Computed values

silver copper oxide AgCuO₂ (space group #194); r2SCAN; total magnetic moment per atom: 0.00 μB/atom
calcium manganese antimonide CaMn₂Sb₂ (space group #139); r2SCAN+rVV10; total magnetic moment per atom: 0.00 μB/atom
Ni₂O(CN₂) (space group #187); PET-OMat, harmonic (on a structure that the potential relaxed and DFT didn't); wavenumber of the lowest-lying q = 0 optical phonon computed with an ML potential (negative for an unstable mode): 73 cm-1; MLIP highest zone-center phonon frequency without the non-analytical correction: 2171 cm-1; lowest cell-doubling zone-boundary phonon frequency (MLIP, imaginary modes shown as negative): 34 cm-1; largest imaginary phonon frequency from a machine-learning potential (given as negative, 0 if none): 0 cm-1; upper limit of the phonon spectrum predicted by an ML potential: 2252 cm-1; mean phonon frequency ⟨ω⟩ (MLIP): 471 cm-1
mercury sulfide HgS (space group #194); PBE; theoretical Eg: 0.00 eV [observed: HgS (α, P3121): band gap = 2.03 eV (direct)]
cesium silver fluoride CsAgF₃ (space group #140); HSE06; theoretical Eg (direct): 1.99 eV
Eu₂H₂S (space group #164); r2SCAN; density: 5.93 g/cm³; ΔE vs. competing phases: 20 meV atom⁻¹; E_coh: 3.77 eV atom⁻¹; D(EF): 0.54 per eV per atom
Ga₄Ge₃O₁₂ (space group #12), temperature: 300; r2SCAN; 4ph scattering rate Γ_4ph normalised by the total rate for heat-carrying modes at room temperature (BTE with r2SCAN force constants): 4 %; r2SCAN BTE mean free path Λ50 at 50% thermal conductivity accumulation at room temperature: 62.6 nm
Hf-Ta-Fe compound HfTaFe₄ (space group #216), j: 0.7, double counting: fixed, kelvin: 600; PBEsol+DMFT at 600 K with J = 0.7 eV and a fixed double counting, paramagnetic; PM-state E_gap (DMFT): 0.0 eV; mass renormalisation factor within DMFT: 1.8; electronic specific heat coefficient γ per formula unit from dynamical mean-field theory: 52.4 mJ/(mol K²); maximum persistent local magnetic moment along one axis in the paramagnetic state (DMFT): 0.7 Bohr magnetons; highest DMFT-calculated instantaneous local moment along the quantization axis: 1.89 Bohr magnetons
TiMo₂CN₂ (space group #187); SevenNet-0 (machine-learned potential); lowest ω_opt(Γ) (< 0 if imaginary): 110.8 cm-1
Al (space group Fm-3m), +1% uniaxial strain along [001]; r2SCAN; D(E) averaged from about 0.2 eV below to about 0.2 eV above EF: 0.365 states/eV per atom; mean Fermi velocity ⟨vF⟩: 14.98 10⁵ m/s; Drude ħω_p (rms average over x, y and z): 12.33 eV; intraband plasma energy for polarisation parallel to the basal plane: 12.28 eV; Drude ħω_p (c-axis component): 12.42 eV; ρ × λ (directional average): 5.381 10⁻¹⁶ Ω m² [observed: unstrained Al (Fm-3m): plasma energy = 15.1 eV (Drude plasma energy), plasma energy = 14.8 eV, plasma energy = 12.5 eV (298 K, intraband Drude strength, optical), product of resistivity and mean free path = 7.6 10⁻¹⁶ Ω m² (single crystal, by Fuchs' model, residual resistivity against thickness)]
NbO₂F (space group #28); r2SCAN+D4; cell volume per atom: 15.0 A^3/atom
InScZnO4 (space group R3m), neutral O vacancy (next to 1 Sc and 3 Zn), 28-atom cell, from the pure elements; PBE (remark: doubtful: it includes the strain energy of another functional's geometry); E_form: 4.41 eV
Sc₃Fe₃SiAs₂ (space group #189); r2SCAN; site magnetic moment (max.): 2.40 Bohr magnetons; magnetic polarization J: 0.19 T; abs((N_↑ − N_↓)/(N_↑ + N_↓)) at EF: 19 %; min(E_non-FM) − EFM: -7.4 meV per magnetic atom
cesium sodium hafnium fluoride CsNaHfF₆ (space group #62); r2SCAN+rVV10 (remark: without LO-TO splitting); ω_max(Γ): 597 cm-1
chromium rhenium boride Cr₃ReB₂ (space group #42); r2SCAN; density: 10.07 g/cm³; ΔE vs. competing phases: 28 meV atom⁻¹; E_coh: 5.32 eV atom⁻¹; D(EF): 0.71 per eV per atom
molybdenum zinc nitride Mo₂ZnN (space group #164); r2SCAN; density: 8.92 g/cm³; E_coh: 4.60 eV atom⁻¹; D(EF): 0.49 per eV per atom